Experimental results

When Bi2Se3 (Bi2Te3 type, R-3m, hexagonal axes, Z = 3) is measured, the unit cell volume is 427.3 Å³, or 28.49 Å³ per atom.
When Mg3V2O8 (Cmce, 52 atoms per cell, powder, 298 K, X-ray diffraction) is measured, the unit cell volume is 576.6 Å³, or 11.09 Å³ per atom.